DFT results

Experimentally, SrTiO3 (perovskite) has a band gap of 3.2 eV (n-type anode, band-gap light photon energy).
Q: What does HSE06 give for SrTiO3 (R3c)?
A: The calculated bandgap is 3.57 eV.

Task: estimate the r2SCAN result for ZnAu$_2$Ag$_2$ (C2/c).
Answer: calculated bandgap 0.00 eV

Task: estimate the DD-r2SCANH result for thortveitite (Sc2Si2O7) (C2/m).
Answer: calculated bandgap 8.08 eV

Task: estimate the HSE06 result for Zn$_6$STe$_5$ (P3m1) (+3% biaxial strain parallel to (10$\bar{1}$0), zero out-of-plane strain).
Answer: calculated bandgap 1.22 eV

Task: estimate the r2SCAN result for Co$_2$N (Pnnm).
Answer: calculated bandgap 0.00 eV

Task: estimate the GW (G₀W₀@HSE06) result for Sn4AsI5 (C2/m).
Answer: calculated bandgap 0.85 eV

Task: estimate the HSE06 result for CuGdPbSe$_3$ (Cmcm).
Answer: calculated bandgap 2.03 eV

In the lab, NiHoSb (F-43m) shows a band gap of 0.15 eV (thermal activation gap).
Q: What does B3LYP give for half-Heusler NiHoSb (based on the r2SCAN crystal structure) (remark: 4f levels left out)?
A: The calculated bandgap is 0.90 eV.

Q: What does r2SCAN+rVV10 give for RhCr$_3$N (Pm$\bar{3}$m)?
A: The calculated bandgap is 0.00 eV.

Task: estimate the HSE06 result for MnTlAsI$_6$ (P312).
Answer: calculated bandgap 2.36 eV

Q: What does WC give for NiCoZr$_2$ (P2$_1$/m)?
A: The calculated bandgap is 0.00 eV.

Task: estimate the r2SCAN result for TiPt12In3 (P4/mmm).
Answer: calculated bandgap 0.00 eV